δ-Pd2Al3 (space group P-3m1) was studied in PET-OMAD-S (machine-learned potential), where its mean atomic volume equals 16 Å3/atom.

Within r²SCAN+D4, hexagonal Ge₂Sb₂Te₅ (space group P3̄m1) is found to have a crystallographic density D_x of 6.28 g/cc and an energy relative to competing phases of 26 meV atom⁻¹. As measured, it has a density of 6.441 g/cm³ (trigonal, X-ray density).

Within r²SCANh, CsRu(PO4)2 (space group P-3) is found to have an enthalpy of formation of -2.0 eV atom⁻¹.

Within r²SCAN, rhombohedral ZrP₂O₆ (space group R3̄) (window: 700 1400) is found to have a frequency of the most intense Raman mode in the 700–1400 cm⁻¹ range of 1057 1/cm, a dS/dΩ of the strongest Raman line within 700–1400 cm⁻¹ of 295.3 10⁻⁹ per cm and steradian, a differential Raman cross-section per unit volume summed over all non-LO lines between 700 and 1400 cm⁻¹ of 305.5 10⁻⁹ per cm and steradian, an integrated intensity of the dominant Raman line in the 700 to 1400 cm⁻¹ window normalised to the sum over all lines above 50 cm⁻¹ (LO lines excluded) of 69 % and a maximum phonon frequency ω_max at the Gamma point (no NAC) of 1145 1/cm.

rhombohedral magnesium titanium oxide (MgTiO₃) (space group R3̄) (at the lattice parameters of MnTiO₃) was studied in PBEsol+U, where its calculated electronic band gap equals 3.8 eV. As measured, unstrained MgTiO3 (geikielite, R-3) has a band gap of 3.7 eV.

A two-dimensional structure of hexagonal BN (space group P6̄m2) (2L) was studied in r²SCAN+rVV10, where its cleavage energy E_cl equals 0.4 J m⁻².

CuAu-ordered GaAlAs₂ (space group P4̄m2) was studied in r²SCAN, where its calculated direct band gap equals 1.548 eV.

hexagonal cesium vanadium fluoride (CsVF₃) (space group P6₃/mmc) (transition: Néel) was studied in PBE force theorem, mean field, where its T_N (MFA, magnetic force theorem) equals 657 K.

Within r²SCAN, orthorhombic terbium iron nitride (Tb₂FeN₃) (space group Immm) is found to have a crystallographic density D_x of 9.01 g/cc and an energy relative to competing phases of -58 meV atom⁻¹.

Within r²SCAN, monoclinic Ba₅SrO₂(CO₄)₂ (space group C2) is found to have a net spin moment of 0.0 μB per atom.

Cu2MnFeS4 (space group Pmn21) was studied in r²SCAN, where its net spin moment equals 0.0 μB per atom.

wurtzite AlN (space group P63mc) (-3% uniaxial strain along [1-100]) was studied in PBEsol, where its lowest Γ-point phonon frequency excluding acoustic modes (imaginary reported as negative) equals 226.1 1/cm, its orientation-averaged phonon thermal conductivity at 300 K equals 325.3 W m⁻¹ K⁻¹, its in-plane (⊥ c) lattice thermal conductivity at 300 K equals 338.7 W m⁻¹ K⁻¹, its c-axis lattice thermal conductivity at 300 K equals 298.4 W m⁻¹ K⁻¹ and its average lattice thermal conductivity of the isotopically pure crystal at 300 K equals 325.7 W m⁻¹ K⁻¹. When unstrained AlN (P63mc) is measured, the thermal conductivity is 180 W/(m K) (substrate ceramic) and the thermal conductivity is 285 W/(m K) (295 K).

The (0001) face of trigonal scandium oxide (Sc₂O₃) (space group P3̄m1) (d_slab = 16.6 Å) was studied in PBE, where its conduction band minimum below the vacuum level equals 3.1 eV.

tetragonal B₂PSb (space group P4̄m2) (at 8 gigapascals) was studied in rSCAN, where its m_h* (harmonic average over directions) equals 0.230 m0.

Within PBE, orthorhombic titanium cobalt silicide (Ti₃Co₂Si₃) (space group Cmcm) is found to have a mean atomic volume of 14 Å3/atom.

trigonal GeSi₃ (space group P3m1) was studied in PBEsol (remark: doubtful: the gap is so narrow that the bands may be inverted), where its CBM effective mass equals 0.27 m0.

Within HSE06, CuPt-type InGaAs₂ is found to have a calculated smallest valence-to-conduction band separation at the same k-point of 0.41 eV, a crystallographic density D_x of 5.40 g/cc and an energy relative to competing phases of 31 meV atom⁻¹. In the lab, Ga0.5In0.5As (alloy, F-43m) shows a band gap of 0.81 eV.

tetragonal hafnium palladium silicide (HfPd₂Si₂) (space group I4/mmm) was studied in PET-OMAD-S (machine-learned potential), where its lowest Γ-point phonon frequency excluding acoustic modes (imaginary reported as negative) equals 100.0 1/cm.

Within r²SCAN, orthorhombic intermetallic YMnRh (space group Imma) is found to have a crystallographic density D_x of 7.54 g/cc, an energy relative to competing phases of 5 meV atom⁻¹, an E_coh of 4.84 eV atom⁻¹ and a DOS(E_F) of 0.63 per eV per atom.

Within revTPSS, cubic intermetallic W₃Nb (space group Pm3̄m) is found to have a calculated electronic band gap of 0.0 eV.

The (001) face of tetragonal praseodymium osmium germanide (PrOsGe) (space group P4/nmm) was studied in r²SCAN, where its surface energy per unit area equals 0.5 J m⁻².

tetragonal thallium palladium chloride (Tl₂PdCl₄) (space group P4/mmm) was studied in r²SCAN, where its crystallographic density D_x equals 5.04 g/cc, its energy relative to competing phases equals -8 meV atom⁻¹ and its E_coh equals 2.93 eV atom⁻¹.

tetragonal intermetallic Fe₅Co₄Pd (space group P4/mmm) (ε_biax = +2% in the (001) plane, all other strains zero) was studied in CHGNet 0.3.0 (machine-learned potential), where its strain energy equals 6.565 meV atom⁻¹ and its mean in-plane stress σ_∥ (positive = tensile) equals 4.547 GPa.

Within LDA, MoGeSi (space group I4mm) is found to have a mean density of states in a window of roughly ±0.4 eV centred on E_F of 0.175 states/eV per atom.

Ba4Zr3O10 (space group I4/mmm) (no spin) was studied in PBE, where its calculated smallest valence-to-conduction band separation at the same k-point equals 3.32 eV.

Within PBEsol, cubic Cs₄ICl₃ (space group Im3̄m) is found to have a CBM effective mass of 0.33 m0.

α-Ti (at 5 gigapascals) was studied in GFN1-xTB (tight binding), where its lowest Γ-point phonon frequency excluding acoustic modes (imaginary reported as negative) equals 154.9 1/cm.

Within MACE-MPA-0+D3(BJ) (machine-learned potential), a sheet of SnPt2S3Se3 (space group Cm) (2 layers) is found to have a cleavage energy E_cl of 0.6 J m⁻².

Within r²SCAN+rVV10, orthorhombic Cs₃H₂(SH) (space group Pmm2) is found to have a net spin moment of 0.0 μB per atom.

Within PBEsol, AuCu3-type ScGa₃ (under biaxial strain of -0.75% in the (111) plane) is found to have a lowest Γ-point phonon frequency excluding acoustic modes (imaginary reported as negative) of 132.3 1/cm, an e-ph resistivity at 300 K (I ∥ ab) of 12.06 μΩ cm, a phonon-induced electrical resistivity in the c direction at 300 K of 11.79 μΩ cm and a conduction-electron mean free path at 300 K of 8.651 nm.

orthorhombic nickel zinc germanide (Ni₅Zn₂Ge) (space group Pmm2) was studied in r²SCAN, where its enthalpy of formation equals -0.2 eV atom⁻¹.

Within r²SCAN, monoclinic RbOH·H₂O (space group Cm) is found to have a static k value of 7.